Calculated properties

* B20 RuSi, holes: HSE06 with spin–orbit coupling highest power factor over relaxation time (300 K) 15 ×10¹⁰ W/(m K² s), highest power factor over relaxation time (600 K) 41 ×10¹⁰ W/(m K² s), highest power factor over relaxation time (900 K) 61 ×10¹⁰ W/(m K² s)
* Y2MgAl (No. 123): r2SCAN meta-GGA volume 25.4 Å³/atom
* Mo3N2 (R-3c): r2SCAN meta-GGA elastic constant (C11) 547 GPa, elastic constant (C12) 207 GPa, elastic constant (C13) 242 GPa, elastic constant (C33) 505 GPa, elastic constant (C44) 138 GPa, elastic constant (C14) -2.0 GPa
* hexagonal GaN, gallium–nitrogen divacancy (VGa–VN): r2SCAN meta-GGA (remark: a lower state of v_Ga–v_N(+2) may be missing) transition level above valence band (+3/+2) -0.50 eV, transition level above valence band (+2/+1) 0.35 eV
* BaFCl (P-6m2): PET-OMAD-S (machine-learned potential) volume 24.1 Å³/atom; vs experiment: BaFCl (P4/nmm): volume 23.56 Å³/atom (diffraction)
* cubic SrTiO3, Ti on the Sr site (TiSr): HSE06 hybrid DFT (remark: further charges may be stable; The perfect crystal gains by a distortion that a defect or a carrier set off in another calculation, so it is probably unstable at 0 K, and these numbers are for the undistorted form) emission width at 300 K (hole capture at charge +1) 0.70 eV
* Cr2SiO4 (Fddd): r2SCAN+U shear modulus 67.2 GPa, Young's modulus 169 GPa, Poisson ratio 0.26, density 4.23 g/cm³, hydrostatic bulk modulus 90.0 GPa, universal anisotropy index 2.1; vs experiment: bulk modulus 95 GPa
* Er2FeGa8 (No. 123): r2SCAN meta-GGA volume 17.6 Å³/atom
* Dy2Co3Si5 (No. 15): r2SCAN meta-GGA bulk modulus 151 GPa
* SnB12H12 (No. 15): r2SCAN meta-GGA energy of formation -0.17 eV/atom
* LaCu3Co4O12 (No. 204): r2SCAN+U nearest neighbours (Cu–O) 1.85 Å, nearest neighbours (Co–O) 1.91 Å, nearest neighbours (La–O) 2.56 Å
* NaLiCO3 (No. 189): r2SCAN meta-GGA electron mass (in the ab plane) 0.70 m_e, electron mass (along c) 0.59 m_e
* TaMn2Pt (No. 123): r2SCAN with spin–orbit coupling magnetic anisotropy constant -1.72 MJ/m³, magnetic anisotropy energy -0.32 meV per magnetic atom, spin magnetisation 0.98 T
* Zn7Ga12Al (No. 148): r2SCAN meta-GGA electrons per atom (filled shells, Zn 3d) 9.9, band centre from the Fermi level (filled shells, Zn 3d) -7.86 eV, electrons per atom (filled shells, Ga 4s) 1.3, band centre from the Fermi level (filled shells, Ga 4s) -5.90 eV, electrons per atom (filled shells, Ga 4p) 2.2, band centre from the Fermi level (filled shells, Ga 4p) -4.01 eV
* Ir3Si2 (No. 164): r2SCAN meta-GGA rms displacement at 298 K (Ir, c) 0.057 Å, rms displacement at 298 K (Ir, perpendicular to c) 0.055 Å, rms displacement at 298 K (Si, c) 0.069 Å, rms displacement at 298 K (Si, perpendicular to c) 0.062 Å
* Al2Mg2O5 gate dielectric on ML MoTe2: r2SCAN with hybrid band edges (remark: a learned potential made the glass; this method failed its lab check) electron barrier 2.152 eV, hole barrier 3.067 eV
* IrB (P63/mmc): PET-OMat-S (machine-learned potential) (remark: without LO-TO splitting) top optical phonon 594 cm-1
* Ta3Mg (No. 123), same cell size and shape as Ta3In: DFT (PBEsol) lowest optical phonon at the zone centre (negative if imaginary) 101.2 cm⁻¹
* MgPd6Sb2 (No. 12): r2SCAN meta-GGA (remark: metallic, and in good metals electrons carry most of the heat) bulk over shear modulus 3.89, longitudinal sound speed 4.22 km/s, transverse sound speed 1.84 km/s, mean sound speed 2.08 km/s, Debye temperature 244 K, minimum lattice thermal conductivity 0.68 W/(m K)
* ZrTiSbP (No. 186): PBEsol with spin–orbit coupling superconducting temperature at other mu star (0.10) 0.00 K, superconducting temperature at other mu star (0.16) 0.00 K
* BaCo2Ga6Al3 (P6/mmm): r2SCAN meta-GGA resistivity times mean free path along worst axis 46.7 ×10⁻¹⁶ Ω m²
* Ni2TiO4 (No. 227), (1 0 0) face, terminated by a half-occupied layer of Ni2O4, with Ti beneath: r2SCAN+U outer atoms move out from slab middle (Ni) -0.15 Å, outer atoms move out from slab middle (O) 0.10 Å
* Sr3CaNb2O9 (No. 14): r2SCAN meta-GGA mean Bader charge (Sr) 1.63 e, mean Bader charge (Ca) 1.57 e, mean Bader charge (Nb) 2.83 e, mean Bader charge (O) -1.35 e
* Nb2CAs MAX phase: PBE0 Debye temperature 594 K; vs experiment: Debye temperature 520 K (211 MAX phase, calorimetric)